First-principles data

Formula; Space group; System; Functional; Result; measured
famatinite Cu3SbS4; I-42m; -; r2SCAN meta-GGA; DOS within ~0.2 eV of EF 0.145 states/eV per atom; -
SnYbZn; P63mc; -; phonons alone in r²SCAN, at 300 K; electron λ_mfp (300 K, r2SCAN) 25.9 nm; -
CsFe2O8P2; I-4; -; r2SCAN meta-GGA; lowest energy among non-FM spin configurations, referenced to FM -11.7 meV per magnetic atom; -
BrRhTe; P3m1; -; DFT (PBE); formation energy -0.43 eV atom⁻¹; -
MoNb; Cmme; -; MACE-MPA-0 (machine-learned potential); V/N 16.9 Å³ per atom; -
Ni16Si7Y6; Fm-3m; -; r2SCAN meta-GGA; formation energy -0.66 eV atom⁻¹; -
MgO2Pb; P4/nmm; -0.8% uniaxial strain along [001]; DFT (PBEsol); "strain-induced change in total energy 0.234 meV/atom; uniaxial stress (tension positive) -0.185 GPa"; -
AuNaTe; P21/m; -; HSE06 with spin-orbit coupling; "minimum direct gap minus fundamental gap from HSE06 with spin-orbit coupling 0.18 eV; SOC-induced band gap narrowing (HSE06) 0.06 eV"; -
InLiZn; P63/mmc; -; r2SCAN meta-GGA; net magnetization 0.00 μ_B/atom; -
AgAu2Sn; P-6m2; -; DFT (PBE); formation energy 0.00 eV atom⁻¹; -
BiSb (bismuth antimonide); R-3m; -; r²SCAN+rVV10; "solar absorption efficiency of a flat surface 28 %; negative of the ratio of the real to the imaginary part of the permittivity at 532 nm 0.96; reflectance (532 nm) 79 %; daylight transmittance at a film thickness of 10 nm 9 %"; -
AlHf2Ni2; P4/mbm; -; r2SCAN meta-GGA; "crystal density 10.54 g/cc; decomposition energy ΔEd (compound minus competing phases) 17 meV/atom; E_coh 5.71 eV atom⁻¹; D(EF) 0.58 per eV per atom"; -
α-caesium chloride; -; -; r²SCAN+rVV10; "centroid of the occupied Cs p-projected density of states -6.20 eV; energy of the Cl p band bottom relative to the Cs p band top 4.86 eV"; -
Ga2O6SnSr; C2/m; -; a calculation of effective masses (r²SCAN on HSE06's structure, without spin-orbit coupling); "hole effective mass in the lightest direction 2.81 m0; effective hole mass mh* along the direction of largest mass 11.3 m0; energy separation to the next band at the valence band maximum 0.24 eV; minimum energy separation to the next conduction band for states near the CBM 3.23 eV; minimum VB1–VB2 splitting over states near the VBM 0.00 eV"; -
tetragonal YNbO4; I41/a; -; DFT (PBE); V/N 12.7 Å³ per atom; YNbO4 (C2/c): volume 12.22 Å³/atom (diffraction)
Rb2Se9Y9; I4/mmm; -; r2SCAN meta-GGA; "crystal density 4.86 g/cc; decomposition energy ΔEd (compound minus competing phases) 53 meV/atom; E_coh 4.83 eV atom⁻¹"; -